Simulation summary

We ran r²SCAN on a (111) slab of Zn₁₅Mg₁₆LiTe₃₁F (Cm) and found that its surface energy σ is 0.3 J/m^2.
We ran r²SCAN on W2Ru5AlB2 (P4/mbm) and found that its ρλ figure of merit along the worst transport axis is 76.9 ×10⁻¹⁶ Ω m².
We ran r2SCAN shifted to the HSE06 gap on Sc₃LaSe₆ (P2₁/m) and found that its long-wavelength limit of the optical refractive index n_∞ is 2.91, its high-frequency dielectric constant ε_∞ is 8.45, its index of refraction n for 589 nm light is 3.37, its optical anisotropy Δn in the long-wavelength limit is 0.037, its refractive-index anisotropy at 589 nm is 0.163 and its threshold energy for direct absorption of 1 per micrometer is 1.78 eV.
When RuMnLaSrO₆ (Pc) is calculated with r2SCAN+U, the magnetic polarization J is 0.18 T.
When Cr₃MnCu₂O₈ (R3̄m) is calculated with r2SCAN+U, the shortest Mn–O distance is 1.94 angstrom, the shortest Cu–O distance is 1.95 angstrom and the shortest Cr–O distance is 1.98 angstrom.
When TbNaO₂ (I4₁/amd) is calculated with r²SCAN, the high-frequency dielectric constant ε_∞ is 3.54, the lattice contribution to the permittivity ε_latt is 15.7, the refractive index n is 1.88, the birefringence Δn is 0.019, the electronic zero-frequency reflectivity R(0) is 0.094 and the electronic polarisability is 6.02 Å³ per formula unit.
When Ni₃ZrGe₂ (C2/m) is calculated with r²SCAN, the absolute ratio of negative- to positive-Grüneisen mode contributions to thermal expansion at 300 K, calculated with r²SCAN is 1 % and the α_V/3 at 300 K (r2SCAN, full QHA) is 11.0 10⁻⁶/K.
Experimentally, Al3Pt2 (P-3m1) has a = 4.209 Å (hexagonal). When Al₃Pt₂ (P3̄m1) is calculated with HSE, the cell length a is 4.215 angstrom and the cell length c is 5.175 angstrom.
When CoIr₂Ru (Pmmm) (spins up-up-down) is calculated with PBEsol+SOC, the density of states within about 0.4 eV of the Fermi energy is 1.187 states/eV per atom and the largest single-site spin moment (m_max) is 0.019 Bohr magnetons.
When hole-type charge carriers in IrScSi (Pnma) is calculated with HSE06+SOC, the maximum power factor per unit relaxation time (PF/τ) at 300 K is 3.2 ×10¹⁰ W/(m K² s), the maximum power factor per unit relaxation time (PF/τ) at 600 K is 8.1 ×10¹⁰ W/(m K² s) and the maximum power factor per unit relaxation time (PF/τ) at 900 K is 10 ×10¹⁰ W/(m K² s).
We ran r²SCAN on Al₂V₆Ti (C2/m) and found that its stiffness coefficient c46 is -21.2 GPa.
We ran GGA-PBEsol on ZnBa₂Si (Amm2) and found that its density of states within about 0.2 eV of the Fermi energy is 0.809 states/eV per atom, its mean Fermi velocity ⟨v_F⟩ is 1.977 10⁵ m/s, its VRH shear modulus G is 11.01 GPa, its Hill-averaged Young's modulus is 28.69 GPa, its isotropically averaged Drude plasma energy is 1.580 eV and its orientation-averaged ρλ product is 50.89 10⁻¹⁶ Ω m².
We ran r²SCAN on CoMnP (Pnma) and found that its log-log slope of magnetic moment versus volume is 0.91 and its bulk modulus under hydrostatic loading is 170 GPa.
We ran r2SCAN+rVV10 on amorphous Sn52In48 oxide (remark: a learned potential made the glass) and found that its mean Born effective charge of indium is 3.35 e, its mean Born effective charge of oxygen is -2.11 e and its mean Born effective charge of tin is 4.03 e.
When Fe₅Si (P4/mmm) is calculated with r²SCAN, the Si-site V_zz is -1.45 ×10²¹ V/m² and the Si quadrupolar asymmetry parameter η_Q is 0.00.
We ran HSE on Ge on Al's site next to Hf on Al's site in wurtzite AlN (P63mc) (remark: shallow levels aren't counted) and found that its max. stable charge state is 2 e and its minimum stable defect charge q is -2 e.
When InRb₂SbTe₄ (P2/m) (on the lattice of Rb2YSbTe4) is calculated with r²SCAN, the theoretical minimum direct band gap is 1.092 eV.
We ran r²SCAN on MnMgTe₂ (R3m) and found that its paramagnetic Curie–Weiss temperature is -268 K.
When Mg2Si (Fm-3m) is measured, the C44 is 46 GPa. We ran RPBE on beta-magnesium silicide and found that its C33 is 113 GPa, its C44 is 43.0 GPa and its C66 is 43.0 GPa.
When ordered Ta₀.₅Nb₀.₅ (Fd3̄m) is calculated with BEEF-vdW (remark: without LO-TO splitting), the ω_max(Γ) is 200 cm-1.
We ran r2SCAN+SOC on Cd[B(OH)4]2·2H2O (P2/c) and found that its r2SCAN gap with SOC is 5.23 eV.
We ran r²SCAN on HfRuRhGa (F-43m) and found that its gallium 4s occupation number per atom is 1.1, its E_F-referenced center of mass of the occupied Ga 4s partial DOS is -7.61 eV, its gallium 4p occupation number per atom is 2.2 and its E_F-referenced center of mass of the occupied Ga 4p partial DOS is -3.98 eV.
We ran r²SCAN on Sn₃GaPt₄Ba₂ (P4̄m2) and found that its barium 5p occupation number per atom is 6.0, its E_F-referenced center of mass of the occupied Ba 5p partial DOS is -13.37 eV, its platinum 5d occupation number per atom is 9.2, its E_F-referenced center of mass of the occupied Pt 5d partial DOS is -3.22 eV, its gallium 4s occupation number per atom is 1.4 and its E_F-referenced center of mass of the occupied Ga 4s partial DOS is -6.07 eV.
We ran r²SCAN on AlMn₅ (C2/m) and found that its DOS at E_F is 0.52 per eV per atom.